Calculated properties

As measured, NbRh (P4/mmm) has a volume of 15.38 Å³/atom (diffraction). Within PET-OMAD-S (machine-learned potential), orthorhombic Nb-Rh compound NbRh [Pmma, orthorhombic] is found to have a cell volume per atom of 15.3 Å³/atom.
orthorhombic SrLaAgTe3 (strontium lanthanum silver telluride) [Pnma, orthorhombic] was studied in r²SCAN+rVV10, where its cell volume per atom equals 31.7 Å³/atom.
Within HSE06 hybrid DFT, orthorhombic Mg2Cd3Te5 (magnesium cadmium telluride) [Imm2, orthorhombic] is found to have a cell volume per atom of 34.7 Å³/atom.
When YP (Fm-3m) is measured, the volume is 22.69 Å³/atom (diffraction). rock-salt YP was studied in DFT-LDA, where its cell volume per atom equals 21.5 Å³/atom.